Calculated properties

HSE06 hybrid DFT gives Ba5Au2O8 (No. 139) a calculated least direct gap of 2.85 eV, a calculated band gap with spin-orbit coupling of 2.86 eV and a calculated least direct gap with spin-orbit coupling of 2.86 eV.
HSE06 hybrid DFT predicts that GaVF6 (R-3) has a calculated least direct gap of 3.77 eV and a calculated band gap with spin-orbit coupling of 3.73 eV.
HSE06 hybrid DFT predicts that SrGaH5 (No. 62) has a calculated least direct gap of 4.74 eV and a calculated band gap with spin-orbit coupling of 4.60 eV.
HSE06 hybrid DFT gives SrPuBr4 (No. 166) a calculated least direct gap of 1.54 eV.
In the lab, AgAlO2 (R-3m) shows a band gap of 3.2 eV (3-layer polytype, powder, diffuse reflectance). HSE06 hybrid DFT predicts that delafossite AgAlO2 (No. 166) has a calculated least direct gap of 4.15 eV and a calculated band gap with spin-orbit coupling of 2.79 eV.
HSE06 hybrid DFT gives AgCu2SbS4 (No. 121) a calculated least direct gap of 0.72 eV.
DFT (PBE) predicts that NaGe3P3 (Pmc21) has a calculated least direct gap of 1.45 eV.
r2SCAN+rVV10 predicts that C11H7ClO3 (No. 2) has a calculated least direct gap of 2.42 eV.
r2SCAN+rVV10 gives KNa2AcBr6 (No. 146) a calculated least direct gap of 5.11 eV and a calculated band gap with spin-orbit coupling of 4.96 eV.
r2SCAN meta-GGA gives CuTiF6 (P-1) a calculated least direct gap of 1.17 eV.
HSE06 hybrid DFT gives KAcS2 (No. 123) a calculated least direct gap of 1.65 eV and a calculated band gap with spin-orbit coupling of 1.35 eV.
r2SCAN meta-GGA gives MgSi5 (No. 157) a calculated least direct gap of 0.15 eV.